* Sr3YMg4 [P4/mmm], (001) surface, ending in Mg over Sr: r2SCAN work function 3.4 eV
* SrC2O2N2 [R3c], interstitial H, in the growth that favours it most: r2SCAN with HSE06 band edges formation energy with Fermi level in mid gap 1.20 eV
* triclinic vanadium oxydifluoride (VOF$_{2}$) [P1, No. 1]: r2SCAN+U mean Bader charge (V) 2.30 e, mean Bader charge (O) -0.89 e, mean Bader charge (F) -0.71 e
* GaAs/In$_{0.0625}$Al$_{0.9375}$As$_{0.4375}$P$_{0.5625}$, coherently strained to (001)-oriented GaAs: HSE06 + spin-orbit coupling electron barrier from the first layer into the second -0.101 eV, hole barrier from the first layer into the second 0.729 eV, computed first layer's gap 1.304 eV, computed second layer's gap 1.932 eV
* tetragonal Hf$_{2}$ZrNbO [P4/mmm, No. 123]: r2SCAN resistivity times mean free path along worst axis 12.9 ×10⁻¹⁶ Ω m²
* orthorhombic benzene (C$_{6}$H$_{6}$): HSE06 computed least direct gap 5.51 eV, computed band gap with spin-orbit coupling 5.37 eV; vs measured: band gap 7.6 eV (lower end of the quoted range of measured gaps)
* orthorhombic DySBr [Pmmn, No. 59], 2D sheet, 1L: r2SCAN+D3(BJ) cleavage energy 0.2 J/m2
* takedaite (calcium orthoborate), F$_{O}$, in the growth limit that most favours this defect: r2SCAN with HSE06 band edges (remark: further charges may be stable) formation energy with Fermi level in mid gap 0.95 eV